DFT results

zinc-blende ZnS (+2% uniaxial strain along [110]) was studied in MACE-MPA-0 (machine-learned potential), where its volume equals 20 Å³/atom. As measured, unstrained ZnS (F-43m) has a volume of 19.09 Å³/atom (diffraction).

Within PET-MAD-S 1.6 (machine-learned potential), Sb2GaP2As (I-4m2) is found to have a volume of 26 Å³/atom.

Within PET-OMat-S (machine-learned potential), LiBSnO$_{4}$ (I-4) is found to have a volume of 12 Å³/atom.

Pd$_{2}$CaAs$_{2}$ (I4/mmm) was studied in PET-OMat-S (machine-learned potential), where its volume equals 19 Å³/atom.

Within PET-OMat-S (machine-learned potential), PbZn$_{6}$La$_{2}$Si$_{3}$ (P-6m2) is found to have a volume of 20 Å³/atom.

PrCoO3 (R-3c) was studied in DFT (r2SCAN), where its volume equals 11 Å³/atom. As measured, PrCoO3 (Pm-3m) has a volume of 10.80 Å³/atom (diffraction).

Within PET-OMAD-S (machine-learned potential), hexagonal close-packed Mg (+3% biaxial strain in the (0001) plane) is found to have a volume of 23 Å³/atom. Measurements on unstrained Mg (P63/mmc) find a volume of 23.24 Å³/atom (diffraction).

Within r2SCAN+rVV10, Cs2SnGe3O9 (P63/m) is found to have a volume of 16 Å³/atom. As measured, Cs2SnGe3O9 (P63/m) has a volume of 16.06 Å³/atom (diffraction).